DFT results

crystal	space group	system	functional	result	measured
Ba<sub>2</sub>InGa<sub>2</sub>	C2/c, #15	-	r²SCAN	energy above the convex hull 98 meV per atom; cohesion energy 2.91 eV/atom; DOS at E<sub>F</sub> 0.61 per eV per atom; Sommerfeld parameter γ from the bare DOS at E<sub>F</sub> 7.15 mJ/(mol K²); density ρ 5.47 g/cc	-
Ni<sub>3</sub>Si	Fm-3m, #225	in the Mn<sub>3</sub>Si lattice	PBEsol+DMFT	linear specific heat coefficient γ 8.116 mJ/(mol K²)	-
BaRh<sub>3</sub>Zn<sub>2</sub>	P6/mmm, #191	-	PBEsol+DMFT	linear specific heat coefficient γ 12.708 mJ/(mol K²)	-
LaNiAg	Cmcm, #63	-	r²SCAN	energy above the convex hull 19 meV per atom; cohesion energy 4.09 eV/atom; DOS at E<sub>F</sub> 0.72 per eV per atom; Sommerfeld parameter γ from the bare DOS at E<sub>F</sub> 5.07 mJ/(mol K²); density ρ 7.96 g/cc	-
Sc3Ni2CuAl3	P-62m	-	r²SCAN	energy above the convex hull 20 meV per atom; cohesion energy 4.59 eV/atom; DOS at E<sub>F</sub> 0.58 per eV per atom; Sommerfeld parameter γ from the bare DOS at E<sub>F</sub> 12.24 mJ/(mol K²); density ρ 4.59 g/cc	-
Cu6MgO8	Fm-3m	-	r²SCAN	energy above the convex hull 16 meV per atom; cohesion energy 4.19 eV/atom; DOS at E<sub>F</sub> 0.17 per eV per atom; Sommerfeld parameter γ from the bare DOS at E<sub>F</sub> 5.9 mJ/(mol K²); density ρ 4.86 g/cc	-
WMo<sub>2</sub>Ta	P4/mmm, #123	-	r²SCAN	lowest zone-centre optic mode frequency (negative when imaginary) 114.1 1/cm; average linear CTE at 300 K 4.720 ×10⁻⁶ K⁻¹; in-plane (⊥ c) coefficient of linear thermal expansion at 300 K 4.446 ×10⁻⁶ K⁻¹; linear expansion coefficient α<sub>∥c</sub> at 300 K 5.270 ×10⁻⁶ K⁻¹; overall Grueneisen parameter (T = 300 K) 1.578; C<sub>P</sub>(T = 300 K) 95.04 J/(mol K)	-
UCr<sub>4</sub>C<sub>4</sub>	I4/m, #87	-	r²SCAN	energy above the convex hull 0.0 meV per atom; cohesion energy 5.68 eV/atom; DOS at E<sub>F</sub> 0.37 per eV per atom; Sommerfeld parameter γ from the bare DOS at E<sub>F</sub> 7.92 mJ/(mol K²); density ρ 8.39 g/cc; SOC-corrected formation energy -0.149 eV/atom	-
YZn<sub>3</sub>	Pmmn, #59	-	r²SCAN	energy above the convex hull 33 meV per atom; cohesion energy 2.51 eV/atom; DOS at E<sub>F</sub> 0.51 per eV per atom; Sommerfeld parameter γ from the bare DOS at E<sub>F</sub> 4.80 mJ/(mol K²); density ρ 6.42 g/cc	-
Sc<sub>2</sub>TiAl<sub>9</sub>	P4/mmm, #123	-	r²SCAN	energy above the convex hull 12 meV per atom; cohesion energy 4.21 eV/atom; DOS at E<sub>F</sub> 0.30 per eV per atom; Sommerfeld parameter γ from the bare DOS at E<sub>F</sub> 8.6 mJ/(mol K²); density ρ 3.19 g/cc	-
ZrTiVN<sub>4</sub>	Cmc2<sub>1</sub>, #36	-	PBEsol+DMFT	linear specific heat coefficient γ 5.726 mJ/(mol K²)	-
AlIrNiGa	F-43m, #216	-	PBEsol+DMFT	linear specific heat coefficient γ 5.188 mJ/(mol K²)	-
M-type YTaO<sub>4</sub>	-	-	PET-OMAD-S (machine-learned potential)	average linear CTE at 300 K 7.246 ×10⁻⁶ K⁻¹; overall Grueneisen parameter (T = 300 K) 1.299; C<sub>P</sub>(T = 300 K) 115.50 J/(mol K); standard entropy at 298.15 K 116.04 J/(mol K)	linear thermal expansion coefficient = 10 10⁻⁶/K (polycrystal, 298 to 1673 K, push-rod dilatometry); YTaO4 (M' monoclinic, P2/c): standard entropy = 115.6 J/(mol K) (powder, 298 K, cryogenic heat capacity measurements)
Ti<sub>3</sub>FePd<sub>2</sub>Al<sub>3</sub>	P-62m, #189	-	r²SCAN	energy above the convex hull 53 meV per atom; cohesion energy 4.73 eV/atom; DOS at E<sub>F</sub> 0.46 per eV per atom; Sommerfeld parameter γ from the bare DOS at E<sub>F</sub> 9.72 mJ/(mol K²); density ρ 6.07 g/cc	-
ScBiO<sub>4</sub>	Cmmm, #65	-	PBEsol	lowest zone-centre optic mode frequency (negative when imaginary) 94.19 1/cm; average linear CTE at 300 K 4.062 ×10⁻⁶ K⁻¹; overall Grueneisen parameter (T = 300 K) 0.746; C<sub>P</sub>(T = 300 K) 118.68 J/(mol K); standard entropy at 298.15 K 123.12 J/(mol K)	-
TaNb<sub>2</sub>B<sub>6</sub>	P6/mmm, #191	-	r²SCAN	energy above the convex hull 24 meV per atom; cohesion energy 7.17 eV/atom; DOS at E<sub>F</sub> 0.32 per eV per atom; Sommerfeld parameter γ from the bare DOS at E<sub>F</sub> 6.75 mJ/(mol K²); density ρ 8.66 g/cc; SOC-corrected formation energy -0.729 eV/atom	-
Nb<sub>3</sub>Cl<sub>8</sub>	P-3m1, #164	-	r2SCAN+rVV10	S<sub>vib</sub>(50 K) 24 J/(mol K); S<sub>vib</sub>(100 K) 85 J/(mol K); S<sub>vib</sub>(200 K) 210 J/(mol K); S<sub>vib</sub>(298 K) 305 J/(mol K); S<sub>vib</sub>(600 K) 485 J/(mol K); S<sub>vib</sub>(1000 K) 624 J/(mol K)	-
TiIr<sub>3</sub>	R-3m, #166	-	r²SCAN	average linear CTE at 300 K 6.730 ×10⁻⁶ K⁻¹; overall Grueneisen parameter (T = 300 K) 2.333; C<sub>P</sub>(T = 300 K) 97.56 J/(mol K); standard entropy at 298.15 K 132.48 J/(mol K)	-
Sr<sub>4</sub>InGe<sub>3</sub>	Pmm2, #25	-	r²SCAN	energy above the convex hull 3 meV per atom; cohesion energy 3.34 eV/atom; DOS at E<sub>F</sub> 0.23 per eV per atom; Sommerfeld parameter γ from the bare DOS at E<sub>F</sub> 4.32 mJ/(mol K²); density ρ 4.62 g/cc	-
Pd<sub>6</sub>Pt<sub>3</sub>Ga	P2<sub>1</sub>/m, #11	-	r²SCAN	energy above the convex hull 14 meV per atom; cohesion energy 4.66 eV/atom; DOS at E<sub>F</sub> 1.10 per eV per atom; Sommerfeld parameter γ from the bare DOS at E<sub>F</sub> 26.0 mJ/(mol K²); density ρ 14.43 g/cc; SOC-corrected formation energy -0.213 eV/atom	-
MgIn3Ga3	R-3	-	r²SCAN	energy above the convex hull 107 meV per atom; cohesion energy 2.45 eV/atom; DOS at E<sub>F</sub> 0.38 per eV per atom; Sommerfeld parameter γ from the bare DOS at E<sub>F</sub> 6.30 mJ/(mol K²); density ρ 6.32 g/cc	-
CaHfN<sub>2</sub>	R-3m, #166	-	r²SCAN	C<sub>V</sub> at 50 K 10.8 J/(mol K); C<sub>V</sub> at 100 K 31.6 J/(mol K); C<sub>V</sub> at 200 K 63.2 J/(mol K); C<sub>V</sub> at 298 K 78.8 J/(mol K); C<sub>V</sub> at 600 K 93.6 J/(mol K); C<sub>V</sub> at 1000 K 97.6 J/(mol K)	-
ZnMnSnO<sub>4</sub>	P4<sub>1</sub>22, #91	-	r2SCAN, quasi-harmonic to first order, at constant pressure, with the electrons' part, if any	heat capacity at constant pressure at 300 K (r2SCAN) 140.0 J/(mol K)	-
SmNi2As2	I4/mmm	-	r²SCAN	energy above the convex hull 30 meV per atom; DOS at E<sub>F</sub> 0.35 per eV per atom; Sommerfeld parameter γ from the bare DOS at E<sub>F</sub> 4.10 mJ/(mol K²); density ρ 8.52 g/cc	-
MnN4H8Cl2	C2/m	-	r2SCAN+rVV10	C<sub>V</sub> at 50 K 42 J/(mol K); C<sub>V</sub> at 100 K 92 J/(mol K); C<sub>V</sub> at 200 K 144 J/(mol K); C<sub>V</sub> at 298 K 174 J/(mol K); C<sub>V</sub> at 600 K 238 J/(mol K); C<sub>V</sub> at 1000 K 286 J/(mol K)	-
Mn3Am2Sb4S12	C2/m	-	r²SCAN	cohesion energy 3.78 eV/atom; DOS at E<sub>F</sub> 0.43 per eV per atom; Sommerfeld parameter γ from the bare DOS at E<sub>F</sub> 21.4 mJ/(mol K²); density ρ 5.46 g/cc; SOC-corrected formation energy -0.928 eV/atom	-
BaPd<sub>2</sub>Au<sub>3</sub>	P6/mmm, #191	-	r²SCAN	energy above the convex hull 0.0 meV per atom; cohesion energy 3.97 eV/atom; DOS at E<sub>F</sub> 0.26 per eV per atom; Sommerfeld parameter γ from the bare DOS at E<sub>F</sub> 3.66 mJ/(mol K²); density ρ 12.5 g/cc; SOC-corrected formation energy -0.559 eV/atom	-
CaNiAu	Imma, #74	-	PBEsol+DMFT	linear specific heat coefficient γ 3.441 mJ/(mol K²)	-
SrPd<sub>3</sub>Si	Imma, #74	-	r²SCAN	energy above the convex hull 60 meV per atom; cohesion energy 4.47 eV/atom; DOS at E<sub>F</sub> 0.40 per eV per atom; Sommerfeld parameter γ from the bare DOS at E<sub>F</sub> 4.75 mJ/(mol K²); density ρ 7.21 g/cc	-
NaRuO<sub>3</sub>	P2<sub>1</sub>/m, #11	-	PBEsol+DMFT	linear specific heat coefficient γ 17.380 mJ/(mol K²)	-
Co<sub>2</sub>NiSi<sub>3</sub>P<sub>6</sub>	C2, #5	-	PBEsol+DMFT	linear specific heat coefficient γ 17.88 mJ/(mol K²)	-
PtTi<sub>2</sub>Se<sub>6</sub>	C2/m, #12	-	r2SCAN+rVV10	energy above the convex hull 48 meV per atom; cohesion energy 4.54 eV/atom; DOS at E<sub>F</sub> 0.05 per eV per atom; Sommerfeld parameter γ from the bare DOS at E<sub>F</sub> 1.08 mJ/(mol K²); density ρ 6.23 g/cc; SOC-corrected formation energy -0.965 eV/atom	-